Computed values

## ZrSi<sub>2</sub> in Fddd
PBE results
near-Fermi-level density of states (DOS, window half-width ≈ 0.2 eV): 0.335 states/eV per atom

## ScAg<sub>2</sub>Al in Fm-3m
LDA results
V/N: 17 Å³ per atom
expt.: volume = 17.68 Å³/atom (diffraction)

## VTiSi<sub>2</sub> in Cmmm, +3% uniaxial strain along [001], other dimensions held
MACE-MPA-0 (machine-learned potential) results
energy relative to the unstrained structure: 10.40 meV atom⁻¹
tension-positive uniaxial stress: 7.568 GPa

## Ba<sub>2</sub>PbB<sub>6</sub>O<sub>12</sub> in R-3c
the Bethe-Salpeter equation (on r²SCAN's bands, from G0W0's gap) results
computed first bright exciton energy (based on the G0W0 gap): 5.74 eV